r²SCAN run on MoPt4Cu (No. 12) finished: maximum ρλ over the transport axes = 16.2 ×10⁻¹⁶ Ω m²
r2SCAN+U+rVV10 run on Ti3SeBr4Cl3 (P3) finished: ⟨μ_spin(Ti)⟩ including induced moments = 1 Bohr magnetons
r²SCAN run on MgGaAlS4 (I-4) finished: phonon free energy at 50 K = 47 meV/atom, phonon free energy at 100 K = 45 meV/atom, phonon free energy at 200 K = 32 meV/atom, phonon free energy at 298 K = 10 meV/atom, phonon free energy at 600 K = -97 meV/atom, phonon free energy at 1000 K = -297 meV/atom
r2SCAN+rVV10 run on amorphous Ge50As12Te38 (remark: a learned potential made the glass; this method failed its lab check; its conductivities tend to be low) finished: Allen–Feldman thermal conductivity κAF at room temperature = 0.179 W m-1 K-1, thermal diffusivity a (T = 300 K) = 0.130 mm²/s
r²SCAN run on SrPdPtGa2 (No. 129) finished: volume-specific absorption cross-section σ_abs/V of a small sphere in H₂O (400–700 nm) = 29 μm²/μm³, volume-specific absorption cross-section σ_abs/V of a small sphere in H₂O (700–1350 nm) = 5.1 μm²/μm³
r2SCAN+rVV10 run on TlLaSiS4 (No. 4) finished: electric field gradient Vzz at Si = -1.21 ×10²¹ V/m², EFG asymmetry parameter η at the Si site = 0.50
r2SCAN+rVV10 with HSE06 band edges run on AgInTeSe (No. 9), N_Se, in the growth that favours it most finished: defect formation energy ΔHD,q (q = 0, EF = EV) = 3.59 eV, defect formation energy ΔHD,q (q = -1, EF = EV) = 3.64 eV
HSE06 run on Na5NpO6 (C2/m) finished: theoretical minimum vertical gap between the valence and conduction bands = 3.26 eV, theoretical band gap including spin-orbit coupling = 2.95 eV, theoretical direct band gap with SOC = 2.95 eV
r²SCAN run on V2Mn (No. 139) finished: mean atomic volume = 12.4 Å^3/atom
HSE06 run on La4Hf3O12 (No. 148), temperature: 300 finished: κL along the highest-κL direction (BTE, HSE06, 300 K) = 2.91 W m-1 K-1, mean lattice contribution to the thermal conductivity at room temperature with all elements monoisotopic (Boltzmann equation, HSE06) = 2.64 W m-1 K-1, fractional four-phonon scattering rate Γ4/Γ_tot of heat-carrying phonons at room temperature from the HSE06 Boltzmann transport equation (BTE) = 18.6 %, phonon mean-free-path at a normalised accumulated thermal conductivity of 0.5 at room temperature (Peierls–Boltzmann equation, HSE06) = 18.2 nm, a-axis lattice thermal conductivity at room temperature (BTE, HSE06) = 2.91 W m-1 K-1, phononic thermal conductivity κph parallel to the crystallographic b axis at room temperature from the BTE at the HSE06 level = 2.91 W m-1 K-1
r2SCAN shifted to the HSE06 gap run on Rb2PdCl2F4 (I4/mmm) finished: ordinary refractive index at 589 nm = 1.74, refractive index along the c axis at 589 nm = 2.18
HSE06 run on Ta2WTi2C5 (No. 156) finished: near-Fermi-level density of states (DOS, window half-width ≈ 0.2 eV) = 0.303 states/eV per atom
WC run on MgGa2Te4 (No. 97), at 4 GPa finished: theoretical band gap = 0.00 eV
r²SCAN run on SrAl4Sb2O12 (No. 87) finished: average second-order on-site IFC of Sr atoms = 54 N/m, average second-order on-site IFC of Al atoms = 328 N/m, average second-order on-site IFC of Sb atoms = 665 N/m, average second-order on-site IFC of O atoms = 274 N/m
r²SCAN run on Mg7Zn2Fe21O39N (Cm) finished: magnetization M = 0.93 μ_B/atom
r²SCAN run on ZnAu2O4 (No. 141), at 600 K finished: κL along a in a single 100 nm grain = 5.2 W m-1 K-1, b-axis lattice thermal conductivity of a single 100 nm grain = 5.2 W m-1 K-1, intragrain lattice thermal conductivity along c for a grain size of 100 nm = 0.72 W m-1 K-1
HSE06 run on CsKMnF4 (I4mm) finished: theoretical minimum vertical gap between the valence and conduction bands = 5.01 eV
r2SCAN+SOC run on B2 RhAl (remark: The undoped crystal's own electrons and holes change the coefficient by 10 μV/K or more up to 10²¹ per cm³ at 300 K, up to 10²¹ at 600 K and up to 10²¹ at 900 K, and the second set's often at heavier doping and lower temperature too. Those values, of which some even have their sign reversed, hang on the overlap, and on giving electrons and holes the same relaxation time. HSE06 gives these bands no gap) finished: thermopower of the undoped material at room temperature assuming DOS-proportional scattering = 10 uV/K, thermopower of the undoped material at 600 K assuming DOS-proportional scattering = 21 uV/K, thermopower of the undoped material at 900 K assuming DOS-proportional scattering = 29 uV/K
r2SCAN+U run on paramelaconite (Cu4O3) finished: largest local moment = 0.64 Bohr magnetons, saturation magnetic polarisation Js = 0.00 T, energy by which FM order is favored over the best competing order = -18 meV per magnetic atom; vs experimental value: ordered moment 0.46 μB (for Cu, on Cu²⁺, the only magnetic site, by neutron diffraction, on a natural single crystal)
phonons at Γ and the response to a field (r2SCAN) run on ScVO2(SO3)2 (No. 14) finished: static relative permittivity supplied to AMSET = 8.5, effective polar optical phonon energy ħω_po = 67 meV
r2SCAN+SOC run on Au3Li (No. 123), on the lattice of Au3Zn finished: theoretical band gap = 0.00 eV
r2SCAN+rVV10 run on CrNb2Te6 (C2/m) finished: theoretical band gap = 0.00 eV
r²SCAN run on Ba2Sc2O5 (No. 46), at 300 K finished: cutoff frequency for 50% of the phonon heat transport in 100 nm grains = 58 cm⁻¹, cutoff frequency for 90% of the phonon heat transport in 100 nm grains = 370 cm⁻¹
AK13 run on Ba3Sb2O8 (No. 166) finished: average high-frequency dielectric constant = 3.264, isotropically averaged refractive index n(λ → ∞) = 1.807, optical anisotropy Δn (ne − no) = 0.061
r2SCAN+rVV10 with HSE06 band edges run on MgCdGe2As4 (No. 82), O_As, in the growth that favours it most finished: formation energy for EF in the middle of the band gap = 3.18 eV
r2SCAN+rVV10 with HSE06 band edges run on tetragonal Cu2ZnSnSe4(100) on top of cubic KI(100) finished: valence band step from KI to Cu2ZnSnSe4 = 0.05 eV, conduction band step from KI to Cu2ZnSnSe4 = -3.90 eV
r2SCAN+U run on Sr2WMoO6 (No. 14) finished: electric field gradient Vzz at Sr = 4.08 ×10²¹ V/m², EFG asymmetry parameter η at the Sr site = 0.46, Sr NQCC (absolute value) = 30.1 MHz, position of the highest-frequency peak in the strontium NQR spectrum = 4.93 MHz, electric field gradient Vzz at W = 10.7 ×10²¹ V/m², EFG asymmetry parameter η at the W site = 0.26
r²SCAN run on Zr3NiRh2Zn3 (No. 189) finished: shear elastic modulus = 41.2 GPa, modulus of elasticity in tension = 113 GPa, Poisson's ratio ν = 0.37, ρ = 8.30 g/cc, bulk modulus B = 150 GPa, elastic anisotropy index Aᵁ = 1.1
LDA run on Zn5S2SeTe2 (No. 8), (010) surface, 8.1 Å film (remark: doubtful: it includes the strain energy of another functional's geometry) finished: surface energy γ = 0.50 J m-2
PBEsol run on PbCdSTe (P3m1) (remark: doubtful: the cell is unstable against strain in DFT) finished: elastic stiffness constant C11 = 53.93 GPa, elastic stiffness constant C12 = 26.75 GPa, elastic stiffness constant C13 = 19.57 GPa, elastic stiffness constant C33 = 50.64 GPa, elastic stiffness constant C44 = -16.46 GPa
r²SCAN run on La4Pt3Cu (Pmm2) finished: wavelength of the reflectance dip = 500 nm, R_min at the reflectivity dip = 40 %
r²SCAN run on Au2Zn5 (No. 15) finished: N(EF) = 0.29 per eV per atom